Calculated properties

| compound | symmetry | case | method | remark | result | lab value |
|---|---|---|---|---|---|---|
| GdTiO₃Cl | C2/m | - | r²SCAN | - | elastic constant C11 184 GPa; elastic constant C12 80.3 GPa; elastic constant C13 68.0 GPa; elastic constant C22 203 GPa; elastic constant C23 55.9 GPa; elastic constant C33 124 GPa | - |
| Ba₂PtO₃ | Immm | - | r²SCAN | - | main component Vzz of the EFG tensor at Ba -5.52 ×10²¹ V/m²; η of the EFG at Ba 0.04; magnitude of the Ba quadrupole coupling constant 31.5 MHz; highest ν_NQR(Ba) 15.7 MHz | - |
| Cs2HfF6 | P-3m1 | Sr on Cs's site | r2SCAN with HSE06 band edges | further charges may be stable | no-phonon line energy for hole trapping by the defect in charge state 0 7.47 eV; lattice relaxation energy for hole capture by the 0 charge state 1.76 eV; average phonon energy ⟨ħω⟩ for hole trapping at a defect of charge 0 44 meV; crossing-point barrier for nonradiative multiphonon hole capture by the center in charge state 0 4.63 eV; Eem (radiative h⁺ capture, initial charge 0) 5.71 eV; luminescence band width at 300 K for capture of a hole by the defect with charge 0 0.79 eV | - |
| Fm-3m copper(111)/P6₃/mmc titanium silicon carbide (0001) interface | - | - | r2SCAN+rVV10 | - | interface separation energy 4.13 J/m2; closest atomic contact across the interface 2.44 Å; contact potential difference (CPD) 0.0581 eV | - |
| YSc5Ru4 | P4/mmm | - | r²SCAN | - | spectral reflectance R(λ) at 450 nm 42 %; spectral reflectance R(λ) at 550 nm 44 %; spectral reflectance R(λ) at 633 nm 40 %; spectral reflectance R(λ) at 650 nm 41 % | - |
| Li₃As₁₁ | Cm | - | r²SCAN | - | convex hull distance ΔE_hull 0.0 meV/atom; E_coh 2.86 eV per atom; D_calc 4.03 g/cm3 | - |
| Ce₃PuN₆ | P-1 | - | HSE06 | - | calculated band gap 1.9 eV | - |
| La₅Mg₄Al | P4/mmm | - | r²SCAN | - | saturation magnetization 0.017 T; spin polarization of the density of states at the Fermi level -1 % | - |
| Ba₂Zn₃Ga₄Ge | P-4m2 | - | r²SCAN | - | C_abs/V of a small sphere in water (400–700 nm) 14 μm²/μm³; C_abs/V of a small sphere in water (700–1350 nm) 5.9 μm²/μm³ | - |
| Ti₂Nb₂C₃ | C2/m | - | r²SCAN | - | elastic constant C46 4.3 GPa | - |
| gamma-TeO2 | P212121 | +1.5% shear strain between [010] and [001] | optB88-vdW | doubtful: it relaxed to a cell whose proportions differ from the given one's by over 8% | energy relative to the unstrained structure 0.563 meV/atom; shear stress τ 0.765 GPa | - |
| V₂CAs MAX phase | - | - | r²SCAN | - | a-axis lattice constant 3.110 Å; unit-cell edge length c 11.243 Å | a = 3.111, c = 11.39 Å (293 K, powder XRD) |
| ordered BaMg₁.₅Zn₀.₅Ge₂ | P-4m2 | - | r²SCAN | - | shortest Mg–Ge distance 2.69 Å; shortest Zn–Ge distance 2.73 Å; shortest Ba–Ge distance 3.51 Å | - |
| GeTa₂O₆ | Cc | gallium dopant on a germanium site (GaGe) | DD-RSH-CAM | - | donor level (+/0) above Ev 2.10 eV; donor level (+/0) below Ec 1.75 eV; acceptor level (0/−) above Ev 2.14 eV; acceptor level (0/−) below Ec 1.71 eV | - |
| Fe₅Ni₄ | I4/mmm | - | r²SCAN | - | bulk modulus B0 191 GPa | - |
| PbBiAuS₃ | R3m | - | HSE06 | - | calculated minimum direct band gap 2.00 eV | - |
| CdZnTe₂(110) with a lanthanum overlayer | - | - | r²SCAN | - | interfacial energy -3.42 J/m2 | - |
| CdTlN₃O₆ | R3 | - | DD-RSH-CAM | - | calculated lowest direct bandgap 6.125 eV | - |
| TiCo4Ge3 | I4/mmm | -2.4% biaxial strain in the (001) plane | GGA-PBEsol | - | a-axis lattice constant 3.981 Å; unit-cell edge length c 12.00 Å; D_calc 8.758 g/cm3; average nearest-neighbor distance 2.457 Å; minimum distance from Ti to its nearest neighbors 2.521 Å; maximum distance from Ti to its first-shell neighbors 2.949 Å | - |
| La3Te2S | P-3m1 | - | r²SCAN | - | electron-phonon resistivity at 300 K 45 uOhm cm | - |
| Ca₂InGaS₅ | Cmc2₁ | - | r²SCAN | - | shortest Ga–S distance 2.22 Å; shortest In–S distance 2.51 Å; shortest Ca–S distance 2.84 Å | - |
| Ti3Ta2NbMn3Ru3 | Cmm2 | - | GGA-PBEsol | without LO-TO splitting | maximum zone-center phonon frequency (no LO-TO splitting) 338 cm-1 | - |
| Co₂Ge₃ (31-3) | C2/c | - | r²SCAN | - | specific surface energy 1.3 J/m2 | - |
| R-3c IrF3(01-12) on R-3c GaF3(01-12) | - | - | r2SCAN+rVV10 | - | interface separation energy 2.26 J/m2; closest atomic contact across the interface 1.89 Å; interface dipole barrier -0.59 eV | - |
| Au₁₀Al₂Bi | Fmmm | - | r²SCAN | - | N(EF) with SOC 0.35 per eV per atom | - |
| amorphous tantalum zirconium aluminum oxide (Zr/(Ta+Zr+Al) = 0.18, Al/(Ta+Zr+Al) = 0.14) | - | - | r2SCAN+rVV10 | a learned potential made the glass | mean Z*_Al 3.28 e; mean Z*_O -2.40 e; mean Z*_Ta 5.91 e; mean Z*_Zr 5.41 e | - |
| xenotime-type holmium arsenate | - | arsenic vacancy defect (VAs) | HSE06 | 4f levels left out | double donor level (2+/+) above Ev 1.36 eV; double donor level (2+/+) below Ec 4.71 eV; transition level (+/−) above Ev 3.34 eV; transition level (+/−) below Ec 2.73 eV; double acceptor level (−/2−) above Ev 4.09 eV; double acceptor level (−/2−) below Ec 1.98 eV | - |
| NaScSi₂O₆ pyroxene | - | - | r²SCAN | - | heat capacity per unit mass at constant volume and 298 K 0.757 J g⁻¹ K⁻¹ | - |
| amorphous As22Se78 | - | - | r²SCAN | a learned potential made the glass | ε(0) 9.578 | - |
| SiIn | Amm2 | - | HSE06 | doubtful: it relaxed to a cell whose proportions differ from the given one's by over 8% | formation energy per atom 0.4 eV per atom | - |
| BaZnPb₂ | I4/mmm | - | r²SCAN | - | formation energy per atom -0.3 eV per atom | - |
| TlBaVO₄ (100) | Pnma | Tl-terminated, with 3 O (out of VO₃), V (out of VO₃) and Ba₂O₂ beneath | r²SCAN | - | surface relaxation Δz of the outer Tl atoms (relative to the slab center, outward positive) 0.70 Å | - |